1. tetragonal PdO [P42/mmc]: HSE06 calculated band gap E_g 0.9 eV; vs experimental value: optical gap = 0.6 eV (298 K, diffuse reflectance)
2. GaICl4 [C2/c, #15]: r2SCAN+D4 calculated band gap E_g 2.3 eV
3. RbLi2H3 [P-3m1, #164], (11-20)-oriented surface, film 8.3 angstroms in thickness: HSE06 (remark: doubtful: the cells may differ in a second way, such as a distortion that only some of them made, so their differences needn't come from the stated change) calculated band gap E_g 3.2 eV
4. La2CoCrO6 [P2_1/c, #14]: HSE06 calculated band gap E_g 3.0 eV
5. 3C-SiC [F-43m]: PBE0@PBE calculated band gap E_g 2.9 eV; vs experimental value: band gap = 2.3 eV (β, sphalerite, 298 K)
6. BiGaO3 [Cm]: HSE06 calculated band gap E_g 3.2 eV
7. CsLaS2 [R-3m, #166]: HSE03 calculated band gap E_g 3.1 eV
8. Mg2PBr [P-6m2, #187]: TPSS calculated band gap E_g 1.0 eV
9. NaAgBi2S4 [Imma, #74]: HSE06 calculated band gap E_g 1.4 eV
10. NaSrSb [P-62m, #189]: LDA calculated band gap E_g 0.9 eV
11. Ag2PdCl5 [P-1]: HSE06 calculated band gap E_g 0.6 eV
12. LaAl2Ge2 [P-3m1], +2% uniaxial strain along [0001], other dimensions held: GGA-PBEsol calculated band gap E_g 0.0 eV; vs experimental value: unstrained LaAl2Ge2 (P-3m1): band gap = 0 eV (a metal, no gap)
13. CsAc2CuTeSe3 [Cmcm]: HSE06 calculated band gap E_g 2.2 eV
14. Ca2NiIrN2 [P4_2/mnm, #136]: r2SCAN+rVV10 calculated band gap E_g 0.0 eV
15. CsTlI2 [P4/mmm]: r2SCAN+rVV10 calculated band gap E_g 2.4 eV
16. CuFeSiO4 [Imma, #74]: r2SCAN+U calculated band gap E_g 0.4 eV
17. CuGaCl4 [P-42c]: DD-r2SCANH with spin-orbit coupling calculated band gap E_g 5.4 eV
18. rosiaite-type strontium metaantimonate: PBE0@PBE calculated band gap E_g 5.5 eV; vs experimental value: band gap = 5.0 eV (powder, optical)
19. InAlAs2 [F-43m, #216]: PBE0 calculated band gap E_g 2.2 eV
20. columbite-type calcium metaniobate: HSE06 calculated band gap E_g 5.5 eV
21. Hg3In2Te4 [C2/c]: r2SCAN+rVV10 calculated band gap E_g 0.8 eV
22. zirconium trichloride [P6_3/mcm, #193]: r²SCAN calculated band gap E_g 0.0 eV
23. CrMn [Pm-3m, #221]: r2SCAN+rVV10 calculated band gap E_g 0.0 eV
24. α-lithium gallium oxide, in the unit cell of LiRhO2: GGA-PBEsol calculated band gap E_g 3.1 eV; vs experimental value: LiGaO2 (Pna21): optical gap = 5.6 eV (at an unstated temperature, on a sample made by ion exchange)